First-principles data

Calculations on cubic BAs (F-43m) with PET-OMAD-S (machine-learned potential) yield an average linear thermal expansion coefficient at 300 K of 3.868 ppm/K, a thermodynamic Grüneisen parameter γ$_{th}$ at 300 K of 0.736, an isobaric heat capacity at 300 K of 34.80 J/(mol K) and a S_298.15 of 33.14 J/(mol K). Experimentally, BAs (F-43m) has a linear thermal expansion coefficient of 3.85 10⁻⁶/K (cubic, X-ray diffraction), a Grüneisen parameter of 0.82 (295 K, from measured expansion), a heat capacity of 34.98 J/(mol K) (300 K, handbook value) and a standard entropy of 31.5 J/(mol K) (298 K).
Calculations on germanium (Ge) with PBEsol yield an average linear thermal expansion coefficient at 300 K of 6.279 ppm/K, a thermodynamic Grüneisen parameter γ$_{th}$ at 300 K of 0.756, an isobaric heat capacity at 300 K of 23.24 J/(mol K) and a S_298.15 of 32.39 J/(mol K). Experimentally, Ge (Fd-3m) has a linear thermal expansion coefficient of 6 10⁻⁶/K (diamond (A4), mean value), a Grüneisen parameter of 0.72 (at normal volume (V/V0 = 1)), a heat capacity of 22.2 J/(mol K) (diamond cubic, 293 K) and a standard entropy of 31 J/(mol K) (298 K).
Calculations on altaite (lead monotelluride) (PbTe) with LDA yield an average linear thermal expansion coefficient at 300 K of 16.62 ppm/K, a thermodynamic Grüneisen parameter γ$_{th}$ at 300 K of 1.933, an isobaric heat capacity at 300 K of 50.76 J/(mol K) and a S_298.15 of 106.74 J/(mol K). Experiment gives it a linear thermal expansion coefficient of 19.8 10⁻⁶/K (cubic, 300 K), a Grüneisen parameter of 2 (approximate value), a heat capacity of 50.5 J/(mol K) (298 K) and a standard entropy of 110 J/(mol K) (altaite, 298.15 K).
With PBEsol, we obtain for titanium(III) nitride (TiN) an average linear thermal expansion coefficient at 300 K of 6.528 ppm/K, a thermodynamic Grüneisen parameter γ$_{th}$ at 300 K of 1.783, an isobaric heat capacity at 300 K of 37.28 J/(mol K) and a S_298.15 of 29.46 J/(mol K). Measurements on it find a linear thermal expansion coefficient of 9.3 10⁻⁶/K (293 to 1273 K), a heat capacity of 37.07 J/(mol K) (rock-salt, 298 K) and a standard entropy of 30 J/(mol K) (cubic, 298 K).
Calculations on zinc monoselenide (ZnSe) with PET-OMAD-S (machine-learned potential) yield an average linear thermal expansion coefficient at 300 K of 6.957 ppm/K, a thermodynamic Grüneisen parameter γ$_{th}$ at 300 K of 0.744, an isobaric heat capacity at 300 K of 47.54 J/(mol K) and a S_298.15 of 72.46 J/(mol K). When ZnSe (F-43m) is measured, the linear thermal expansion coefficient is 7.6 10⁻⁶/K (300 K), the Grüneisen parameter is 0 (zincblende, low-temperature limit, from thermal expansion), the heat capacity is 48 J/(mol K) (polycrystal, 298 K) and the standard entropy is 16.8 cal/(mol K) (298 K).
Calculations on B2 cobalt monoaluminide (CoAl) (Pm$\bar{3}$m) (at 9 GPa) with PBEsol yield an average linear thermal expansion coefficient at 300 K of 7.365 ppm/K, a thermodynamic Grüneisen parameter γ$_{th}$ at 300 K of 1.573, an isobaric heat capacity at 300 K of 42.74 J/(mol K) and a S_298.15 of 39.18 J/(mol K). Measurements on CoAl (cubic, Pm-3m) at ambient pressure find a standard entropy of 54.4 J/(mol K) (298 K).
With PET-OMAD-S (machine-learned potential), we obtain for cubic PbCa$_3$S$_4$ (Pm$\bar{3}$m) an average linear thermal expansion coefficient at 300 K of 13.80 ppm/K, a thermodynamic Grüneisen parameter γ$_{th}$ at 300 K of 1.450, an isobaric heat capacity at 300 K of 191.12 J/(mol K) and a S_298.15 of 262.48 J/(mol K).
Calculations on magnesium monoxide (MgO) with PBE yield an average linear thermal expansion coefficient at 300 K of 11.49 ppm/K, a thermodynamic Grüneisen parameter γ$_{th}$ at 300 K of 1.584, an isobaric heat capacity at 300 K of 38.48 J/(mol K) and a S_298.15 of 28.94 J/(mol K). When it is measured, the linear thermal expansion coefficient is 13.5 10⁻⁶/K (approximate), the Grüneisen parameter is 1.6 (polycrystal, 99.95% dense, 307.75 K, from volume expansion), the heat capacity is 37.2 J/(mol K) (298 K, microcrystal) and the standard entropy is 27 J/(mol K) (cubic).
Calculations on tetragonal ordered CaTe$_{0.5}$Se$_{0.5}$ (P4/mmm) with PBEsol yield an average linear thermal expansion coefficient at 300 K of 16.54 ppm/K, a thermodynamic Grüneisen parameter γ$_{th}$ at 300 K of 1.600, an isobaric heat capacity at 300 K of 49.12 J/(mol K) and a S_298.15 of 77.12 J/(mol K).
With PBEsol, we obtain for rock salt scandium(III) nitride (ScN) (Fm$\bar{3}$m) an average linear thermal expansion coefficient at 300 K of 7.644 ppm/K, a thermodynamic Grüneisen parameter γ$_{th}$ at 300 K of 1.756, an isobaric heat capacity at 300 K of 38.04 J/(mol K) and a S_298.15 of 29.70 J/(mol K). Experimentally, it has a linear thermal expansion coefficient of 8.1 10⁻⁶/K (Debye-Scherrer X-ray diffraction), a heat capacity of 37.1 J/(mol K) (298.15 K) and a standard entropy of 29.7 J/(mol K) (cubic, 298 K).
With PBEsol, we obtain for Ru3Ir (Pm-3m) an average linear thermal expansion coefficient at 300 K of 6.937 ppm/K, a thermodynamic Grüneisen parameter γ$_{th}$ at 300 K of 2.513, an isobaric heat capacity at 300 K of 98.32 J/(mol K) and a S_298.15 of 125.60 J/(mol K).
With PBEsol, we obtain for 3C-carborundum (SiC) (F$\bar{4}$3m) an average linear thermal expansion coefficient at 300 K of 2.344 ppm/K, a thermodynamic Grüneisen parameter γ$_{th}$ at 300 K of 0.712, an isobaric heat capacity at 300 K of 27.30 J/(mol K) and a S_298.15 of 17.022 J/(mol K). As measured, SiC (F-43m) has a linear thermal expansion coefficient of 4.2 10⁻⁶/K (3C), a heat capacity of 26.86 J/(mol K) (cubic, beta, 298.15 K) and a standard entropy of 16.61 J/(mol K) (cubic, beta, 298.15 K). As measured, SiC (phase not stated) has a Grüneisen parameter of 0.76 (300 K).